Simulation summary

cobalt metagermanate [R32], FM state
functional: PBEsol
electronic density of states near the Fermi level (within about 0.4 eV): 0.556 states/eV per atom
spin polarization around the Fermi energy: -79.75 %
largest atomic spin magnetic moment: 2.523 μ_B
experiment: CoGeO3 (C2/c): ordered moment 4.39 μB (single crystal, for Co, 3 K, single-crystal neutron diffraction)

Nb4SiC2P [P-6m2], As substituting for Si, 1 in 4
functional: r2SCAN
electronic density of states near the Fermi level (within about 0.4 eV): 0.301 states/eV per atom

PbPd3 [R-3m]
functional: AM05
electronic density of states near the Fermi level (within about 0.4 eV): 0.457 states/eV per atom

Sr3CaAl8 [P3m1]
functional: PBEsol
electronic density of states near the Fermi level (within about 0.4 eV): 0.492 states/eV per atom

1T-tantalum disulfide, Ta-site Ga (Ga_Ta), 1 out of 9
functional: SG4
electronic density of states near the Fermi level (within about 0.4 eV): 0.410 states/eV per atom

MnW3Co8 [P-4m2]
functional: PBEsol
electronic density of states near the Fermi level (within about 0.4 eV): 1.460 states/eV per atom
spin polarization around the Fermi energy: -20.09 %
largest atomic spin magnetic moment: 2.800 μ_B

LiAg2Sb [P63/mmc]
functional: PBEsol
electronic density of states near the Fermi level (within about 0.4 eV): 0.141 states/eV per atom
ω_max(Γ) of the simulation cell: 370.6 cm^-1

ZrCo2Si2 [I4/mmm]
functional: revTPSS
electronic density of states near the Fermi level (within about 0.4 eV): 0.546 states/eV per atom

AuCuNiSr [Pm], (1,1) superlattice
functional: vdW-DF
remark: doubtful: the average over energy may be far from the value at the Fermi level itself, and can even change the other way
electronic density of states near the Fermi level (within about 0.4 eV): 0.540 states/eV per atom

Sn3In8 [C2/m]
functional: mBEEF
remark: doubtful: the k-mesh, or the interpolation on it, may be too coarse
electronic density of states near the Fermi level (within about 0.4 eV): 0.416 states/eV per atom

CrMo2HfN4 [P3m1]
functional: r2SCAN
electronic density of states near the Fermi level (within about 0.4 eV): 0.335 states/eV per atom
spin polarization around the Fermi energy: 12.97 %
largest atomic spin magnetic moment: 2.351 μ_B

MoRh2Si [P4/mmm]
functional: r2SCAN+SOC
electronic density of states near the Fermi level (within about 0.4 eV): 0.590 states/eV per atom

Ag6Pt5 [Cm], neutral Pt-site vacancy (V_Pt) (next to 7 Ag and 5 Pt), 33-atom supercell
functional: r2SCAN+SOC
electronic density of states near the Fermi level (within about 0.4 eV): 0.540 states/eV per atom

Al5Cu3NiCo [P4mm], Al-site Ga (Ga_Al) (site 5 of 5), 1 out of 20
functional: PBEsol
electronic density of states near the Fermi level (within about 0.4 eV): 0.275 states/eV per atom
spin polarization around the Fermi energy: -5.90 %
net μ_spin per cell: 2.007 μ_B
largest atomic spin magnetic moment: 0.513 μ_B

Hg3ZnP8 [C2/m], -0.75% biaxial strain parallel to (100)
functional: rVV10
electronic density of states near the Fermi level (within about 0.4 eV): 0.182 states/eV per atom
strain-induced change in total energy: 0.687 meV atom⁻¹
mean biaxial stress (tension positive): -0.640 GPa

Ti2GeAsTe2 [P-4m2]
functional: LDA
electronic density of states near the Fermi level (within about 0.4 eV): 0.457 states/eV per atom

TaMoC2 [P-6], neutral Ta vacancy (site 2 of 3), 36-atom cell
functional: PBEsol
electronic density of states near the Fermi level (within about 0.4 eV): 0.390 states/eV per atom

L10 PtCr
functional: HSE12
electronic density of states near the Fermi level (within about 0.4 eV): 0.802 states/eV per atom
ω_max(Γ) of the simulation cell: 235.7 cm^-1
largest atomic spin magnetic moment: 3.724 μ_B
experiment: PtCr (CuAu (L1_0) type, P4/mmm): ordered moment 2.24 μB (for Cr, 298 K, neutron diffraction)

Au4Y4SiGe3 [Cm], -2.4% biaxial strain parallel to (010)
functional: optB88-vdW
electronic density of states near the Fermi level (within about 0.4 eV): 0.367 states/eV per atom

Sn5GaMn6Zr [P-6m2], lattice parameters set to ZrMn6GaPb5 values
functional: HSE12s
electronic density of states near the Fermi level (within about 0.4 eV): 0.423 states/eV per atom
spin polarization around the Fermi energy: -18.45 %
largest atomic spin magnetic moment: 4.487 μ_B

Al8PtCoMo2 [R3]
functional: vdW-DF-cx
electronic density of states near the Fermi level (within about 0.4 eV): 0.402 states/eV per atom

TiAl3-type Pd3V, vanadium-site Fe (Fe_V), 1 out of 8
functional: r2SCAN
electronic density of states near the Fermi level (within about 0.4 eV): 0.870 states/eV per atom
spin polarization around the Fermi energy: 30.92 %
largest atomic spin magnetic moment: 3.567 μ_B

Ni4Cr [I4/m]
functional: LDA (VWN)
electronic density of states near the Fermi level (within about 0.4 eV): 1.357 states/eV per atom

palladium diselenide [Pa-3], Pd-site Mg (Mg_Pd), 1 out of 8
functional: PBEsol
electronic density of states near the Fermi level (within about 0.4 eV): 0.556 states/eV per atom

CuFeHf2 [Fm-3m], neutral Cu-on-Hf antisite (Cu_Hf), 32-atom supercell
functional: TASK
electronic density of states near the Fermi level (within about 0.4 eV): 0.746 states/eV per atom
spin polarization around the Fermi energy: -30.54 %
net μ_spin per cell: 4.482 μ_B
largest atomic spin magnetic moment: 2.284 μ_B

Sn2Co4CuMn [P4/mmm], +0.75% biaxial strain parallel to (001)
functional: HSE06
remark: doubtful: it relaxed to a cell whose proportions differ from the given one's by over 8%
electronic density of states near the Fermi level (within about 0.4 eV): 0.310 states/eV per atom
spin polarization around the Fermi energy: -27.74 %
largest atomic spin magnetic moment: 4.068 μ_B
strain-induced change in total energy: 0.218 meV atom⁻¹
mean biaxial stress (tension positive): 0.804 GPa

Hf4SnC2Bi [P-6m2], neutral O at an interstitial site (O_i), 32-atom supercell
functional: r2SCAN+rVV10
electronic density of states near the Fermi level (within about 0.4 eV): 0.346 states/eV per atom

IrPtTe6 [R-3]
functional: r2SCAN
electronic density of states near the Fermi level (within about 0.4 eV): 0.384 states/eV per atom

Hf3Nb3Ru4Ir2 [P4/mmm], on the lattice of Hf3Zr3Ru4Ir2
functional: r2SCAN+rVV10
electronic density of states near the Fermi level (within about 0.4 eV): 1.096 states/eV per atom

Zn2AgMgSe4 [I-42m], neutral Ag-on-Mg antisite (Ag_Mg), 32-atom supercell
functional: rev-vdW-DF2
electronic density of states near the Fermi level (within about 0.4 eV): 0.502 states/eV per atom

AlGa3Pt2Sc2 [Cm], neutral Sc-on-Pt antisite (Sc_Pt) (next to 1 Al, 5 Ga and 3 Sc), 32-atom supercell
functional: optB88-vdW
electronic density of states near the Fermi level (within about 0.4 eV): 0.459 states/eV per atom

MoNbW2 [P-1]
functional: r2SCAN+SOC
electronic density of states near the Fermi level (within about 0.4 eV): 0.424 states/eV per atom
E_mix (ref. WMo and WNb, both P21/m): -47.35 meV atom⁻¹